Calculated properties

## Ra6AgS5 (P-3m1)
r2SCAN+rVV10 results
formation enthalpy: -1.88 eV per atom

## K3AlGa2O6 (C2/m)
PBEsol+D3(BJ) results
remark: doubtful: it includes the strain energy of another functional's geometry
formation enthalpy: -2.27 eV per atom

## Na3AsS4 (I-43m)
MACE-MPA-0 (machine-learned potential) results
formation enthalpy: -0.78 eV per atom

## HfTiNbPb (P4mm)
DFT-PBEsol results
formation enthalpy: -0.11 eV per atom

## Y2Ru2Ga (Immm)
SevenNet-0 (machine-learned potential) results
formation enthalpy: -0.56 eV per atom

## IrCo (Pm-3m)
revTPSS results
remark: not the ground state; doubtful: it includes the strain energy of another functional's geometry
formation enthalpy: 0.28 eV per atom

## CsMn3O6 (C2/m)
r2SCAN+U results
formation enthalpy: -1.97 eV per atom

## PdSbTe (P213)
DFT-PBEsol results
formation enthalpy: -0.40 eV per atom

## tetragonal zircon BiVO4 (I41/amd)
DFT (LDA) results
remark: doubtful: it includes the strain energy of another functional's geometry
formation enthalpy: -2.24 eV per atom

## Ba2CrHfO6 (I4/mmm)
r2SCAN+U results
formation enthalpy: -3.15 eV per atom

## Tl2VBr5Cl (I4mm)
r2SCAN+U+rVV10 results
formation enthalpy: -0.97 eV per atom

## MgScSbO5 (C2/c)
r2SCAN+rVV10 results
formation enthalpy: -2.63 eV per atom

## Ta3N5 (Cmcm)
LAK results
formation enthalpy: -1.30 eV per atom
experiment: formation enthalpy -849.8 kJ/mol, or -1.101 eV/atom (powder, high-temperature oxide melt drop solution calorimetry)

## Ba2Sr2Hg3Ga (Pm), (2,2) superlattice
DFT-PBEsol results
formation enthalpy: -0.49 eV per atom

## Ti7MnAl24 (P4mm)
DFT-r2SCAN results
formation enthalpy: -0.40 eV per atom

## ordered Sc0.625Al0.375N (P4mm)
optB88-vdW results
remark: doubtful: it includes the strain energy of another functional's geometry
formation enthalpy: -1.82 eV per atom

## ordered In0.625Ga0.375As (Pmm2), Pmm2-type order, 38% pairs of dissimilar atoms
DFT-r2SCAN results
formation enthalpy: -0.39 eV per atom

## CaInCl3 (R3m)
DFT-PBEsol results
formation enthalpy: -1.77 eV per atom

## ZrNiZn5 (P4/mmm)
DFT-r2SCAN results
formation enthalpy: -0.25 eV per atom

## La17GdO24ICl5 (P1)
DFT-r2SCAN results
formation enthalpy: -3.54 eV per atom

## KMg6(P3O10)(P2O7)2 (P21/m)
DFT-r2SCAN results
formation enthalpy: -2.74 eV per atom

## UO2 (Fm-3m)
rev-vdW-DF2 results
formation enthalpy: -3.44 eV per atom
experiment: formation enthalpy -1085 kJ/mol (cubic, 298 K)

## Au2AgCu2Sn2 (C2/m)
DFT (LDA) results
formation enthalpy: 0.00 eV per atom

## SrCa3Ag (Pm-3m)
DFT-PBEsol results
formation enthalpy: -0.07 eV per atom